Computed values

HSE06 predicts that brannerite-type ZnV2O6 (+1% [001] uniaxial strain) has a calculated VBM–CBM gap of 3.68 eV. When unstrained ZnV2O6 (C2/m) is measured, the band gap is 2.09 eV (powder, diffuse reflectance). r2SCAN gives AlTaO4 (P2/c) a calculated VBM–CBM gap of 4.17 eV. HSE06 predicts that Gd3Be4ScAl4O16 (Pm) has a calculated VBM–CBM gap of 6.25 eV. M06 predicts that Mg2ZnO3 (P-6m2) (-1% biaxial strain in the (0001) plane) has a calculated VBM–CBM gap of 4.53 eV. r²SCAN0 predicts that InGa5Sb6 (R3, no. 146) ((0001) in-plane biaxial strain of +2%) has a calculated VBM–CBM gap of 1.09 eV. PBEsol+DMFT predicts that Ca2NbO4 (I4/mmm) has a calculated VBM–CBM gap of 0.00 eV. HSE06+D3 predicts that NaCl-type SrPo has a calculated VBM–CBM gap of 2.08 eV. HSE06 predicts that CsK2AgBr4 (Cmcm, no. 63) has a calculated VBM–CBM gap of 4.32 eV. r²SCANh predicts that Li3Mo4O5N3 (C2/m, no. 12) has a calculated VBM–CBM gap of 1.19 eV. HSE06 gives BaSr2Lu4O9 (R32) a calculated VBM–CBM gap of 4.79 eV. r2SCAN gives Tl2Cu5Cm3S8 (Cm, no. 8) a calculated VBM–CBM gap of 1.45 eV. LDA predicts that Cu2ZnPbS4 (I-42m, no. 121) has a calculated VBM–CBM gap of 0.00 eV. OFR2 predicts that PtPd2 (P-3m1, no. 164) has a calculated VBM–CBM gap of 0.00 eV. r2SCAN gives D019 Mg3Sn a calculated VBM–CBM gap of 0.00 eV. rev-vdW-DF2 gives Mg2Ga2S5 (P-3m1, no. 164) a calculated VBM–CBM gap of 1.19 eV. LC-ωPBE gives CdBeZn2S4 (P3m1) (on the lattice of MgBeZn2S4) a calculated VBM–CBM gap of 8.20 eV. HSE06 predicts that Sc3MoO6 (R-3, no. 148) has a calculated VBM–CBM gap of 3.12 eV. r²SCAN+rVV10 gives SBr3Cl (Pmn21, no. 31) a calculated VBM–CBM gap of 2.26 eV. HSE06 gives LiMn(CO3)(SO4) (P21) a calculated VBM–CBM gap of 3.43 eV. DSH gives Mg6TiO8 (Fm-3m, no. 225) (-0.75% [001] uniaxial strain) a calculated VBM–CBM gap of 7.74 eV. HSE06 gives BaTm6Ge7O24 (P21/m, no. 11) (remark: 4f levels left out) a calculated VBM–CBM gap of 5.61 eV. r2SCAN gives Rb8In11 (R-3c, no. 167) a calculated VBM–CBM gap of 0.00 eV. HSE06 predicts that Mn3Cr2Sn(PO4)6 (P1) has a calculated VBM–CBM gap of 1.42 eV. HSE06 gives ZrTiPt2Si2 (P-4m2, no. 115) ((001) in-plane biaxial strain of -1.5%) a calculated VBM–CBM gap of 1.59 eV. DD-r²SCANH gives Sn3S2Se4 (Cm, no. 8) (+1.5% biaxial (001) strain at constant perpendicular cell length) a calculated VBM–CBM gap of 1.72 eV. HSE06 gives Ti3Pt3Ge2Pb (I-4m2) a calculated VBM–CBM gap of 1.29 eV. HSE06 gives TaNbAl6 (P4/mmm, no. 123) (1/1 SL) a calculated VBM–CBM gap of 0.00 eV. r²SCAN+rVV10 gives cristobalite-type PON (I212121, no. 24) a calculated VBM–CBM gap of 5.69 eV. PBEsol predicts that hexagonal diamond Si (P63/mmc) (+1.5% biaxial strain in the (10-10) plane) (remark: doubtful: the gap is so narrow that the bands may be crossed or inverted) has a calculated VBM–CBM gap of 0.11 eV. Measurements on unstrained Si (4-layer polytype, P63/mmc) find a band gap of 1.2 eV (optical transmission). r²SCANh gives La7InAl7AsO24 (P1, no. 1) a calculated VBM–CBM gap of 5.32 eV. PBEsol gives CoNbO3 (R-3, no. 148) (remark: not the ground state) a calculated VBM–CBM gap of 0.00 eV. GW (G₀W₀@r²SCAN) gives Sr6HfO8 (Fm-3m, no. 225) a calculated VBM–CBM gap of 5.79 eV.